{"compound": "Ca₃OSi", "space_group": "Imma", "system": "[100] axis strained uniaxially by +2%", "experimental value": "unstrained Ca3OSi (Imma): band gap = 0.87 eV (powder, diffuse reflectance)", "method": "evGW@r2SCAN", "calculated E_gap [eV]": 0.9}
{"compound": "Al₂GaGe₂RhSc₃", "space_group": "Amm2", "method": "DFT-r2SCAN", "G [GPa]": 79.4, "modulus of elasticity in tension [GPa]": 193, "Poisson's ratio σ": 0.21, "crystallographic density D_x [g/cm3]": 5.41, "bulk modulus [GPa]": 112, "A_U": 0.17}
{"compound": "YP(100)/BaSnO₃(100) junction, lattice match 2", "method": "r2SCAN+rVV10", "minimum distance across the interface d_min [Å]": 2.17, "interface dipole potential [eV]": -0.0810}
{"compound": "Bi₃Se₂Te₂(001) slab", "space_group": "C2/m", "system": "14.8 Å thick layer", "method": "DFT-HSE06", "calculated E_gap [eV]": 0.0}
{"compound": "Mn₂OsSi", "space_group": "Pmmm", "method": "DFT-PBEsol", "remark": "doubtful", "lowest zone-centre optic mode frequency (negative when imaginary) [cm^-1]": 123.8}
{"compound": "Cl₄LiMn", "space_group": "P1̄", "method": "r2SCAN+U+rVV10", "Mn 3d electron count per atom (filled states)": 5.1, "manganese 3d band centre (filled states only, valence band top at zero) [eV]": -3.41, "Cl 3p electron count per atom (filled states)": 5.5, "chlorine 3p band centre (filled states only, valence band top at zero) [eV]": -1.78}
{"compound": "delafossite CuFeO₂", "experimental value": "volume = 11.41 Å³/atom (diffraction)", "method": "BEEF-vdW", "mean atomic volume [Å³ per atom]": 12}
{"compound": "Ga₂MnMoO₆", "space_group": "C2/c", "method": "r2SCAN+U", "G [GPa]": 59.0, "modulus of elasticity in tension [GPa]": 159, "Poisson's ratio σ": 0.34, "crystallographic density D_x [g/cm3]": 5.47, "bulk modulus [GPa]": 169, "A_U": 0.29}
{"compound": "Al₅CuNi₂", "space_group": "P2", "system": "at the lattice parameters of Ni₂AgAl₅", "method": "DFT-PBEsol", "density of electronic states g(E) within roughly 0.2 eV on either side of the Fermi level [states/eV per atom]": 0.345}
{"compound": "Sr2YNbO6", "space_group": "P21/c", "system": "at 600 K", "method": "DFT-r2SCAN", "phononic part of the thermal conductivity for heat flow along the crystallographic a axis [W/m-K]": 1.7, "lattice thermal conductivity along [010] [W/m-K]": 1.6, "κ_L along c [W/m-K]": 1.7}
{"compound": "CaLaC", "space_group": "C2/m", "method": "DFT-r2SCAN", "crystallographic density D_x [g/cm3]": 3.36}
{"compound": "CrCo2Os", "space_group": "Cmcm", "method": "DFT-r2SCAN", "intensity reflection coefficient at 450 nm [%]": 68, "intensity reflection coefficient at 550 nm [%]": 69, "intensity reflection coefficient at 633 nm [%]": 68, "intensity reflection coefficient at 650 nm [%]": 68}
{"compound": "ordered LaGa₀.₇₅Al₀.₂₅", "space_group": "Pmm2", "method": "DFT-r2SCAN", "cohesive energy per atom [eV atom⁻¹]": 4.10, "crystallographic density D_x [g/cm3]": 5.78}
{"compound": "AlGaN₂(010) [wurtzite (10-10)]/MgS(100) junction, lattice match 2", "method": "r2SCAN+rVV10", "work of separation W_sep [J m-2]": 0.939, "minimum distance across the interface d_min [Å]": 2.14, "interface dipole potential [eV]": 0.455}
{"compound": "ordered Rb₀.₇₅Li₀.₂₅Si", "space_group": "Pnma", "method": "DFT-r2SCAN", "hole mass along the b-axis [m_e]": 0.73, "hole effective mass along the c axis [m_e]": 2.4, "a-axis hole effective mass [m_e]": 9.1}
{"compound": "K2LaSb3O10", "space_group": "P23", "method": "r2SCAN+U", "bulk modulus K [GPa]": 104}